Simulation summary

Task: estimate the r²SCAN result for Y2RhIrGa [Imm2].
Answer: N(EF) with SOC 0.48 per eV per atom

Q: What does r²SCAN give for La5RhSn2 [Pbam]?
A: The DOS at EF is 0.87 per eV per atom.

Task: estimate the r²SCAN result for Sr2CoN2 [I4/mmm].
Answer: energy above the hull (EAH) 0.0 meV atom⁻¹, cohesive energy (E_coh) 4.26 eV atom⁻¹ and density ρ 4.70 g/cm^3

Q: What does revTPSS give for zircon-type ScPO4?
A: The a is 6.618 Å and the lattice parameter c is 5.798 Å.
When it is measured, a = 6.574, c = 5.791 Å (diffraction).

Q: What does HSE06 give for a native W interstitial in Mg3WO6 [R-3] (remark: further charges may be stable)?
A: The (+6/+4) CTL above the VBM is 2.25 eV, the (+6/+4) CTL below the CBM is 2.56 eV, the (+4/+2) CTL above the VBM is 2.90 eV, the (+4/+2) CTL below the CBM is 1.90 eV, the (+2/+1) CTL above the VBM is 3.53 eV and the (+2/+1) CTL below the CBM is 1.28 eV.

Q: What does HSE06 give for Ti2TaNbO8 [Immm]?
A: The total magnetic moment per atom is 0.2 Bohr magnetons per atom.

Q: What does r²SCAN with spin–orbit coupling give for ThTe3 [Cmcm]?
A: The r²SCAN energy gap with spin-orbit interaction is 0.34 eV.

Task: estimate the r²SCAN result for Ti3MoZn [Cmcm].
Answer: principal EFG component Vzz at the Mo site -2.47 ×10²¹ V/m², EFG asymmetry (Mo) 0.01, magnitude of the Mo quadrupole coupling constant 1.31 MHz, highest-frequency Mo NQR line 0.394 MHz, principal EFG component Vzz at the Zn site 0.10 ×10²¹ V/m² and EFG asymmetry (Zn) 0.80

Q: What does r²SCAN give for VMo2CrO6 [R3] (remark: without LO-TO splitting)?
A: The highest Γ-point phonon frequency is 675 cm⁻¹.

Task: estimate the r²SCAN result for ZrPdPt [Cmcm].
Answer: shear elastic modulus 48.8 GPa, modulus of elasticity 135 GPa, Poisson's ratio σ 0.38, density ρ 12.5 g/cm^3, modulus of hydrostatic compression 183 GPa and universal elastic anisotropy index 1.3

Q: What does LDA (VWN) give for VRhSb [F-43m] (external pressure of 2.5 GPa)?
A: The total magnetic moment per atom is 0.3 Bohr magnetons per atom.

Task: estimate the r²SCAN+rVV10 result for ordered Ba0.5Sr0.5As [P-62m] (calculated at 300 K).
Answer: frequency ω at which the normalized cumulative κL reaches 50% 49 cm⁻¹ and frequency ω at which the normalized cumulative κL reaches 90% 102 cm⁻¹

Q: What does PBE0 give for a Mg dopant on a Zr site neighboring a Ta dopant on a Zr site in monoclinic ZrO2 [P21/c] (remark: the host may rearrange around Mg_Zr–Ta_Zr(+1))?
A: The E_bind (> 0 is attractive) for Mg_Zr× + Ta_Zr• ⇌ (Mg_Zr–Ta_Zr)• is 0.13 eV.

Q: What does r²SCAN with HSE06 band edges give for a N-on-Si antisite defect in Ho2Si4CN6 [P21/c] (crystallographic site 4e at (0.5, 0.52, 0.25), synthesis conditions most favoring the defect) (remark: further charges may be stable)?
A: The formation energy with the Fermi level at midgap is 8.53 eV.

Task: estimate the r²SCAN+rVV10 result for Ba3Sr3Sb2P4 [P-62m].
Answer: pressure coefficient of the band gap dE_g/dP 0.2 meV/GPa, calculated band-gap deformation potential dE_g/d ln V -0.01 eV, calculated derivative of the smallest direct gap with respect to ln V 0.54 eV and modulus of hydrostatic compression 40.8 GPa

Task: estimate the r²SCAN with spin–orbit coupling result for VRu3Si2 [P4/mmm].
Answer: net spin magnetization 0.18 T

Task: estimate the r²SCAN result for a Tl dopant on an In site (site 1 of 2) in Mg12AuIn3 [P4/mmm] (1 in every 6 substituted).
Answer: near-Fermi-level density of states (DOS, window half-width ≈ 0.4 eV) 0.402 states/eV per atom

Q: What does diffusion Monte Carlo on cohesion (with LDA's fixed nodes) give for BaAl4S7 [Pmn21]?
A: The E_coh (DMC) is 4.60 eV atom⁻¹.

Task: estimate the Boltzmann equation in the hybrid HSE06 result for K2Ca2Si2O7 [P-31m].
Answer: wave-like tunneling fraction of κL at room temperature from the Boltzmann transport equation with HSE06 16.00 %, κph anisotropy ratio (max/min, 300 K, HSE06-BTE) 1.41, HSE06 lattice thermal conductivity along the least conductive direction at room temperature 2.48 W/(m K), average fractional linewidth Γ/ω at room temperature from the HSE06 phonon BTE 4.20 % and direction-averaged lattice thermal conductivity κ_lat at room temperature from the HSE06 phonon BTE 2.81 W/(m K)

Q: What does optB88-vdW give for MoPt2 [Immm] (-3% uniaxial strain along [010])?
A: The lowest q = 0 optical phonon frequency ν_opt (minus sign if imaginary) is 113.8 cm⁻¹.

Task: estimate the HSE06 result for Cs2NaMg2H7 [I4/mmm].
Answer: calculated band-gap energy 4.0 eV

Q: What does PBEsol with spin–orbit coupling give for pyrite-type CuTe2?
A: The total e–ph coupling constant is 0.49, the relative contribution of the three lowest phonon branches to λ is 16 %, the superconducting critical temperature Tc is 0.66 K, the anisotropic Tc is 0.67 K, the Tc (McMillan) is 0.75 K and the Tc^AD is 0.77 K.
As measured, it has an electron–phonon coupling constant of 0.5 (by McMillan's formula, from Tc and the Debye temperature) and a superconducting temperature of 1.3 K (roughly, by transport and specific heat, on a single crystal).

Task: estimate the mBJ result for Na2YBiTe4 [P2/m] (under biaxial strain of +2% in the (100) plane).
Answer: calculated band-gap energy 1.7 eV

Task: estimate the r²SCAN result for YAgZrS4 [Imma].
Answer: shear elastic modulus 24.7 GPa, modulus of elasticity 65.9 GPa, Poisson's ratio σ 0.34, density ρ 4.17 g/cm^3, modulus of hydrostatic compression 66.8 GPa and universal elastic anisotropy index 0.55